First-principles data

Hf2VCN2 in P3m1 by PET-MAD-S 1.6 (machine-learned potential) → Hill shear modulus 152.3 GPa, E_VRH 373.5 GPa, elastic stiffness coefficient c11 434.5 GPa, elastic stiffness coefficient c12 142.6 GPa, elastic stiffness coefficient c13 130.5 GPa, elastic stiffness coefficient c33 377.3 GPa
Na4HI3 in Pm-3m by DFT-PBEsol → Hill shear modulus 9.61 GPa, E_VRH 24.26 GPa, highest Γ-point phonon frequency of the simulation cell 251.0 1/cm, Poisson's ratio (Voigt–Reuss–Hill average) 0.262, aggregate compressional wave velocity VP 3.035 km/s, polycrystalline transverse sound velocity 1.723 km/s
Ta3TiC2 (tantalum titanium carbide) in P3m1 by PET-OMat-S (machine-learned potential) (remark: doubtful: the cell is unstable against strain in DFT) → Hill shear modulus 98.64 GPa, E_VRH 255.5 GPa, elastic stiffness coefficient c11 401.9 GPa, elastic stiffness coefficient c12 107.3 GPa, elastic stiffness coefficient c13 109.6 GPa, elastic stiffness coefficient c33 412.0 GPa
chalcopyrite copper gallium selenide by PET-OMAD-S (machine-learned potential) → Hill shear modulus 27.46 GPa, E_VRH 72.47 GPa, elastic stiffness coefficient c11 88.81 GPa, elastic stiffness coefficient c12 56.16 GPa, elastic stiffness coefficient c13 55.91 GPa, elastic stiffness coefficient c33 88.38 GPa
cesium auride (CsAu) in Pm-3m, at 3 GPa by DFT-PBEsol → Hill shear modulus 10.53 GPa, E_VRH 28.29 GPa, elastic stiffness coefficient c11 35.02 GPa, elastic stiffness coefficient c12 27.53 GPa, elastic stiffness coefficient c44 20.37 GPa
CsCl-type rubidium iodide in Pm-3m by DFT-PBEsol → Hill shear modulus 7.83 GPa, E_VRH 19.74 GPa, elastic stiffness coefficient c11 30.08 GPa, elastic stiffness coefficient c12 5.62 GPa, elastic stiffness coefficient c44 5.76 GPa, highest Γ-point phonon frequency of the simulation cell 65.87 1/cm [experiment: RbI (NaCl structure, Fm-3m): shear modulus 5.03 GPa (polycrystal, 298 K, Voigt-Reuss-Hill average of single-crystal constants, from single-crystal elastic constants), Young's modulus 13.04 GPa (polycrystal, 298 K, Voigt-Reuss-Hill average of single-crystal constants, from single-crystal elastic constants)]
YAlN2 in P3m1, +2% biaxial strain in the (0001) plane by DFT-PBEsol → Hill shear modulus 43.85 GPa, E_VRH 118.2 GPa, elastic stiffness coefficient c11 187.9 GPa, elastic stiffness coefficient c12 92.13 GPa, elastic stiffness coefficient c13 109.6 GPa
MgCd2Te3 in P3m1 by PET-OMAD-S (machine-learned potential) → Hill shear modulus 11.83 GPa, E_VRH 32.19 GPa, elastic stiffness coefficient c11 58.19 GPa, elastic stiffness coefficient c12 30.58 GPa, elastic stiffness coefficient c13 26.96 GPa, elastic stiffness coefficient c33 61.15 GPa
WMoAgAl5 in P4/mmm by EAM (force field) → Hill shear modulus 25.68 GPa, E_VRH 68.74 GPa, elastic stiffness coefficient c11 108.0 GPa, elastic stiffness coefficient c12 79.07 GPa, elastic stiffness coefficient c13 56.13 GPa, elastic stiffness coefficient c33 71.95 GPa
KZnAs (potassium zinc arsenide) in P63/mmc by DFT-PBEsol → Hill shear modulus 24.97 GPa, E_VRH 60.66 GPa, elastic stiffness coefficient c11 108.5 GPa, elastic stiffness coefficient c12 32.13 GPa, elastic stiffness coefficient c13 9.40 GPa
wurtzite BP in P63mc, at 16 GPa by DFT (LDA) → Hill shear modulus 184.9 GPa, E_VRH 438.7 GPa, elastic stiffness coefficient c11 512.5 GPa, elastic stiffness coefficient c12 111.9 GPa, elastic stiffness coefficient c13 65.78 GPa [experiment: BP (F-43m) at ambient pressure: shear modulus 136 GPa, Young's modulus 362 GPa (polycrystal, nanoindentation)]
zinc-blende gallium(III) arsenide in F-43m by PBE+D3(BJ) → Hill shear modulus 41.39 GPa, E_VRH 103.6 GPa, elastic stiffness coefficient c11 107.6 GPa, elastic stiffness coefficient c12 50.54 GPa, elastic stiffness coefficient c44 53.14 GPa, Poisson's ratio (Voigt–Reuss–Hill average) 0.252 [experiment: shear modulus 46.6 GPa, Young's modulus 120.4 GPa (zincblende, isotropic polycrystal average), C11 118.1 GPa, C12 53.72 GPa (β-ZnS type, single crystal, 298 K), C44 59.4 GPa (at room temperature, on a single crystal), Poisson's ratio 0.24]